Formula  Symmetry  Functional  Result  experiment
Ag2SiSe3  Cmc21  r²SCAN  n_a 2.683; refractive index n_b (E ∥ b) 2.733; n (E ∥ c) 2.851  -
V5Rb3O14  No. 157  r²SCAN  ordinary index of refraction n_o (E ⊥ c) 2.158; n (E ∥ c) 1.661  -
SnPtS  No. 29  r²SCAN  n_a 4.111; refractive index n_b (E ∥ b) 4.073; n (E ∥ c) 4.165  -
3R-tungsten diselenide  -  r²SCAN  ordinary index of refraction n_o (E ⊥ c) 3.802; n (E ∥ c) 2.513  WSe2 (P63/mmc): refractive index = 3.99 (at 1550 nm, in the basal plane, spectroscopic ellipsometry), refractive index = 4.5 (at 589 nm, only one index listed)